Computed values

Ru3Si7Y (R-3c, No. 167) | r2SCAN | absorptive part of the interband relative permittivity at 0.5 eV 75 | absorptive part of the interband relative permittivity at 0.75 eV 38 | absorptive part of the interband relative permittivity at 1 eV 26 | absorptive part of the interband relative permittivity at 1.25 eV 16 | absorptive part of the interband relative permittivity at 1.5 eV 12 | absorptive part of the interband relative permittivity at 2 eV 13
scandium aluminate perovskite, Al 2p core level, reference: aluminium, in space group 225 | r2SCAN | BE relative to the VBM 71.63 eV | chemical shift of the core level -1.07 eV | core-level shift in the initial-state approximation -3.23 eV | BE shift due to core-hole screening 2.17 eV
Br3Cl9Cs4Sn2 (P4mm, No. 99), temperature: 300 | r2SCAN | max. principal κL (300 K, BTE, r2SCAN) 0.41 W/m-K | isotopically pure average lattice thermal conductivity at 300 K (r2SCAN, BTE) 0.39 W/m-K | 4ph scattering rate Γ_4ph normalised by the total rate for heat-carrying modes at 300 K (BTE with r2SCAN force constants) 23.1 % | cutoff MFP giving half of the total lattice thermal conductivity at 300 K by the BTE with the r2SCAN meta-GGA 7.1 nm | lattice thermal conductivity along the a axis at 300 K from the Boltzmann transport equation with r2SCAN 0.41 W/m-K | phonon thermal conductivity along b at 300 K from r²SCAN Boltzmann transport calculations 0.41 W/m-K
Ba2GaInO5 (Imma, No. 74), Mg_{In} | r²SCAN with HSE06 band edges (remark: further charges may be stable) | Ec − ε(1−/0) 2.39 eV
Ba5F2N4Pu (Amm2, No. 38) | r2SCAN | E above hull 17 meV/atom | cohesive energy per atom 4.55 eV atom⁻¹ | volumetric mass density 6.18 g/cm^3 | ΔEf with SOC -1.674 eV atom⁻¹
Al3Pt2 (P-3m1, No. 164), +1.2% strain applied along the [0001] axis | MEAM (force field) (remark: without LO-TO splitting) | highest Γ-point phonon frequency 432 cm-1
BaBiIn2 (Cmcm, No. 63) | r²SCAN+rVV10 | distance between nearest indium atoms 2.92 Å | nearest-neighbour In–Bi distance 2.94 Å | nearest-neighbour Ba–Bi distance 3.78 Å
CaO6Y2Zr (R3, No. 146), temperature: 300 K | r2SCAN | κL,a 9.6 W/m-K | κL,b 9.6 W/m-K | lattice thermal conductivity κl in the c direction 8.7 W/m-K
Co3NbTi4 (Pmmm, No. 47) | r2SCAN | stiffness coefficient c11 253 GPa | stiffness coefficient c12 101 GPa | stiffness coefficient c13 90.9 GPa | stiffness coefficient c22 219 GPa | stiffness coefficient c23 97.4 GPa | stiffness coefficient c33 229 GPa
beta-beryllium iodide | LAK | lattice parameter along the a axis 12.536 Å | c-axis lattice parameter 21.485 Å; vs experimental value: a = 12.19, c = 21.325 Å (diffraction)
Al2Se5 (I4/m, No. 87), -2% strain applied along the [100] axis | r2SCAN | low-frequency dielectric constant 22.1
Cu3SbSe4 (P-43m) | r2SCAN | DOS at EF 0.26 per eV per atom
MgZrZn (P4/nmm), +3.6% biaxial strain in the (001) plane | BEEF-vdW | average volume per atom 20.1 A^3/atom
lead telluride (Cmcm, No. 63) | r²SCAN+rVV10 | volumetric mass density 8.23 g/cm^3; vs experimental value: PbTe (cubic, Fm-3m): density 8.2459 g/cm³
BiTe2 (C2/m) | HSE06 | computed smallest direct gap 0.72 eV | computed band gap in the presence of spin-orbit coupling 0.15 eV | computed Eg^dir (with SOC) 0.29 eV
Al4Fe5V (P4/mmm, No. 123) | LDA | average DOS within approximately ±0.2 eV of the Fermi level 0.822 states/eV per atom | electron spin polarization in an energy window around EF -45.49 % | largest atomic spin magnetic moment 0.618 Bohr magnetons | E_MCA (positive: easy axis, negative: easy plane) -0.002 meV/atom | K_MCA (> 0 for an easy axis) -0.024 MJ/m³ | orbital moment m_orb of the most strongly magnetic element 0.021 Bohr magnetons
CCaMn (P4/nmm, No. 129) | r²SCAN+rVV10 | ρ × λ (worst axis) 299 ×10⁻¹⁶ Ω m²
AsHgSbSn3 (P21/m, No. 11) | r²SCAN+rVV10 | mean Bader basin volume V_Bader of Hg 28.1 Å3 | mean Bader basin volume V_Bader of Sn 25.1 Å3 | mean Bader basin volume V_Bader of Sb 28.7 Å3 | mean Bader basin volume V_Bader of As 26.2 Å3
CrSe4Sn (C2/m, No. 12) | r²SCAN+rVV10 | mean Bader basin volume V_Bader of Cr 10.5 Å3 | mean Bader basin volume V_Bader of Sn 16.6 Å3 | mean Bader basin volume V_Bader of Se 28.3 Å3
tritin octafluoride (P21/c, No. 14), Cl_{F}, 4e (0.31, 0.04, 0.14) | r²SCAN+rVV10 with HSE06 band edges (remark: further charges may be stable) | PL band width W(300 K) for electron capture by the +1 state 0.68 eV
Rh3Sb4U3 (I-43d, No. 220) | r2SCAN | plasma frequency 1.24 eV | root-mean-square Fermi velocity 1.18 ×10⁵ m/s | resistivity–mean free path product (ρλ) 41.8 ×10⁻¹⁶ Ω m²
Au4MgZn3 (R-3m, No. 166) | r2SCAN | root mean square Fermi velocity 13.90 10⁵ m/s
Y2Cu4GeSi3 (P-4m2) | r2SCAN | CIELAB lightness 77 | a* coordinate in CIELAB color space -1 | b* coordinate in CIELAB colour space -3 | metric chroma C*ab 3
Mn3O8Pd (R-3m, No. 166), temperature: 300 K | r²SCAN+U+rVV10 | wavenumber below which vibrational modes carry 50% of the heat current 110 cm-1 | wavenumber below which vibrational modes carry 90% of the heat current 231 cm-1
silver lanthanum molybdate (P-3m1, No. 164) | HSE06 | computed E_gap 4.75 eV
AlIrRhTa (I-4m2, No. 119) | r2SCAN | reflectance at 450 nm 51 % | reflectance at 550 nm 49 % | reflectance at 633 nm 51 % | reflectance at 650 nm 51 %
As3GaIn3N (R3m, No. 160) | r2SCAN | lowest zone-centre optic mode frequency (negative when imaginary) -81.33 cm-1
β-gallium oxide, S_{O}–Be_{Ga} pair | HSE06 | total magnetisation (charge state +3) 0 Bohr magnetons | total magnetisation (charge state +1) 0 Bohr magnetons | total magnetisation (charge state -1) 0 Bohr magnetons
ClK2ORb (P4/mbm, No. 127) | r²SCAN+rVV10 | volumetric mass density 2.64 g/cm^3 | energy relative to competing phases 41 meV/atom | cohesive energy per atom 2.97 eV atom⁻¹
Al2CuISe3 (Cm, No. 8) | r²SCAN+rVV10 | splitting of the top two valence bands 0.36 eV
Hg4SSe3 (P3221, No. 154) | r2SCAN | magnetic moment per atom 0.00 Bohr magnetons per atom
Ca4In2Sn5 (P2/m) | r2SCAN | Ca-3d N(EF) per eV per Ca atom 0.27 | In-5s N(EF) per eV per In atom 0.059 | In-5p N(EF) per eV per In atom 0.37 | Sn-5s N(EF) per eV per Sn atom 0.074 | Sn-5p N(EF) per eV per Sn atom 0.36